Simulation summary

crystal, symmetry, experimental value, method, result
wurtzite-stannite Cu2CdGeS4, Pmn21, volume = 19.85 Å³/atom (diffraction), r2SCAN meta-GGA, volume 20 Å³/atom
orthorhombic TiTa14Nb, Cmmm, -, r2SCAN meta-GGA, colour CIELAB (L*) 69; colour CIELAB (a*) 13; colour CIELAB (b*) -3; colour CIELAB (C*) 14
tetragonal Zr2CuSb3, P-4m2, -, r2SCAN meta-GGA, superconducting gap 0.019 meV; London penetration depth 65 nm; coherence length 4100 nm; Sommerfeld coefficient with phonon enhancement 7.5 mJ/(K² mol of formula units); states of both spins at Fermi level 0.39 per eV per atom; plasma energy 3.6 eV
tetragonal FeO, P4_2/mmc, "FeO (Fm-3m): ordered moment = 4.03 μB (for Fe, for the composition Fe₀.₉₉O, at 8 K, by neutron diffraction, on a powder)", r2SCAN+U, largest atomic moment 3.40 μB; magnetisation 0.00 T; lead of parallel spins over the best other order -75 meV per magnetic atom
orthorhombic Ti2NiB2, Cmmm, -, r2SCAN meta-GGA, "electrons per atom (filled shells, Ti 3d) 2.9; band centre from the Fermi level (filled shells, Ti 3d) -2.33 eV; electrons per atom (filled shells, Ni 3d) 8.7; band centre from the Fermi level (filled shells, Ni 3d) -2.37 eV; electrons per atom (filled shells, B 2p) 2.7; band centre from the Fermi level (filled shells, B 2p) -4.04 eV"
orthorhombic Ca2Cu5Ga5, Pmmm, -, r2SCAN meta-GGA, states at the Fermi level 0.32 per eV per atom
tetragonal AgCuPSe4, I-4, -, r2SCAN+rVV10, resistivity times mean free path along worst axis 32.4 ×10⁻¹⁶ Ω m²
monoclinic Ba2SnP2, P2_1/c, -, r2SCAN+rVV10, "electrons per atom (filled shells, Ba 5p) 6.0; band centre from the valence band top (filled shells, Ba 5p) -13.24 eV; electrons per atom (filled shells, Sn 5s) 1.4; band centre from the valence band top (filled shells, Sn 5s) -7.48 eV; electrons per atom (filled shells, Sn 5p) 2.7; electrons per atom (filled shells, P 3p) 4.5"